formula, symmetry, case, functional, remark, result, expt.
GeO4Zr, I41/a, -, r2SCAN with HSE06 band edges, -, p type limit above valence band 1.25 eV, -
AsFeO4, P-1, "Vac_{O}^0, Wyckoff position 2i (0.26, 0.29, 0.48), O-rich limit", r2SCAN+U, -, defect formation energy 2.5 eV, -
Cl2H2SrYb, P4mm, -, r2SCAN with spin–orbit coupling, -, valence spin splitting 18 meV; conduction spin splitting 7 meV; conduction spin splitting coefficient α 0.17 eV Å, -
CoNb2S4, Pnnm, -, DFT-r2SCAN, -, field gradient Vzz (Co) 4.02 ×10²¹ V/m²; field gradient's asymmetry (Co) 0.19; quadrupole coupling size (Co) 40.8 MHz; highest NQR line (Co) 8.72 MHz; field gradient Vzz (Nb) -3.36 ×10²¹ V/m²; field gradient's asymmetry (Nb) 0.11, -
Ce2Rb2Se6V, C2/m, -, r2SCAN+rVV10, -, magnetisation 0.10 T, -
ITeY, Pmmn, -, r2SCAN+rVV10, -, hole mass (along a) 0.27 m_e; hole mass (along b) 0.59 m_e, -
GaHf2Pd2Sb, I-42d, -, DFT-r2SCAN, -, largest longitudinal e 0.37 C/m²; largest longitudinal d 2.5 pC/N; largest shear d 4.6 pC/N; size of hydrostatic d 0.0 pC/N; largest longitudinal g 13.0 mV m/N; largest thickness coupling k2 0.3 %, -
Y3Zn8, Immm, -, DFT-r2SCAN, -, theoretical band gap 0.0 eV, -
Ta2Nb3W2, C2/m, -, DFT-r2SCAN, -, permittivity at 633 nm (ε1) -1.6; permittivity at 633 nm (ε2) 21, -
Sr2CdF6, Cmce, -, DFT-HSE06, -, theoretical band gap 6.7 eV, -
Cl6HgPdTl2, C2/m, -, r2SCAN+rVV10, -, "band centre from the valence band top (filled shells, Pd 4d) -1.71 eV; electrons per atom (filled shells, Cl 3p) 5.4; band centre from the valence band top (filled shells, Cl 3p) -2.67 eV", -
SSeTi, P3m1, -, rVV10, -, volume 21 Å³ per atom, -
CaO4Ru, I41/amd, -, mBEEF, doubtful: it includes the strain energy of another functional's geometry, energy of formation -1.9 eV per atom, -
Ga5Ho3O12, Ia-3d, -, DFT-r2SCAN, -, highest phonon frequency 755 cm-1; mean phonon frequency 361 cm-1; Debye temperature of the mean phonon frequency 693 K; widest phonon gap 19 cm-1; zero point energy 67.2 meV/atom; isochoric specific heat at 298 K 0.367 J/(g K), -
Rb2Se6TiU2, C2/m, -, r2SCAN+rVV10, -, energy of formation -1.5 eV per atom, -
AlNiPtRu, F-43m, -, MACE-MPA-0 (machine-learned potential), -, lowest optical phonon at the zone centre (negative if imaginary) 149.1 cm⁻¹, -
LiCaMgSiN3, C2/m, -, DFT-HSE06, -, theoretical band gap 4.2 eV, "LiCaMgSiN3 (C2/m): band gap = 4.6 eV (powder, doped, UV/vis reflectance edge)"
AgCuS, Cmcm, S_{i}, DD-RSH-CAM, further charges may be stable, transition level above valence band (0/-2) 1.18 eV; transition level below conduction band (0/-2) 0.01 eV, -
Si(110) (Fd-3m)/ZnSnP2(110) (I-42d), -, -, r2SCAN+rVV10 with dielectric-dependent hybrid r2SCAN band edges, not checked against measurements, valence offset (film less substrate) 0.07 eV; conduction offset (film less substrate) -0.60 eV, -
ZnS(110) (F-43m)/Bi2O2Se(103) (I4/mmm), -, -, r2SCAN+rVV10, -, work of separation 0.61 J/m²; shortest distance across 1.97 Å; interface dipole 0.74 eV, -
AcNpO6Ti, P312, -, r2SCAN+U, -, field gradient Vzz (O) 1.58 ×10²¹ V/m²; field gradient's asymmetry (O) 0.58; quadrupole coupling size (O) 0.976 MHz; highest NQR line (O) 0.277 MHz, -
C16H24Br4N2Zn, P1, -, r2SCAN+rVV10, -, "electrons per atom (filled shells, C 2p) 2.8; band centre from the valence band top (filled shells, C 2p) -4.68 eV; electrons per atom (filled shells, Br 4p) 5.7; band centre from the valence band top (filled shells, Br 4p) -0.68 eV", -
AsCa3Sb, Pmmn, -, HSE06 with spin–orbit coupling, -, "undoped Seebeck coefficient (a, 600 K) -737 μV/K; undoped Seebeck coefficient (a, 900 K) -493 μV/K; undoped Seebeck coefficient (b, 600 K) 787 μV/K; undoped Seebeck coefficient (b, 900 K) 555 μV/K; undoped Seebeck coefficient (c, 600 K) -810 μV/K; undoped Seebeck coefficient (c, 900 K) -720 μV/K", -
Mg2Ga5Al, Pbam, -, DFT-r2SCAN, -, field gradient Vzz (Mg) 0.11 ×10²¹ V/m²; field gradient's asymmetry (Mg) 0.90; quadrupole coupling size (Mg) 0.523 MHz; highest NQR line (Mg) 0.141 MHz; field gradient Vzz (Al) 0.43 ×10²¹ V/m²; field gradient's asymmetry (Al) 0.47, -